Calculated properties

HSE06 hybrid DFT predicts that an O vacancy (V_O) in CsOH·2H2O in Pca21, no. 29 (Wyckoff position 4a (0.2, 0.19, 0.69)) (remark: further charges may be stable) has a transition level (0/2+) above E_v of 3.77 eV and a transition level (0/2+) below E_c of 2.65 eV.

PET-OMat-S (machine-learned potential) predicts that white tin (Sn) (+1.2% (100) biaxial strain) has a volume of 29 A^3/atom. When unstrained Sn (I41/amd) is measured, the volume is 27.05 Å³/atom (diffraction).

r2SCAN meta-GGA gives LaY3Au4 in R-3m, no. 166 a Bader volume averaged over La sites of 22.4 Å3, a Bader volume averaged over Y sites of 15.9 Å3 and a Bader volume averaged over Au sites of 30.8 Å3.

r2SCAN meta-GGA predicts that SrGaTaO5 in C2/c, no. 15 has an incompressibility of 119 GPa.

r2SCAN meta-GGA predicts that CaTi2TeO8 in C2/m, no. 12 has an E above hull of 92 meV per atom, a cohesive energy (E_coh) of 5.61 eV per atom, a density ρ of 4.47 g/cc and a ΔH_f (incl. SOC) of -2.566 eV per atom.

r2SCAN meta-GGA predicts that Ca3SbP in Cmcm, no. 63 has a r2SCAN E_g w/o SOC of 0.84 eV.

HSE06 + spin-orbit coupling predicts that holes in Pb2As3O6Br in P21/m has a peak relaxation-time-normalized power factor at room temperature of 6.1 ×10¹⁰ W/(m K² s), a peak relaxation-time-normalized power factor at 600 K of 10 ×10¹⁰ W/(m K² s) and a peak relaxation-time-normalized power factor at 900 K of 13 ×10¹⁰ W/(m K² s).

r²SCAN+U+rVV10 gives Ti3PoCl7 in P3m1, no. 156 a size of the spin moment per titanium atom with spin-orbit interaction included of 0.87 μB and a total m_s (with SOC) of 3.03 μB per formula unit.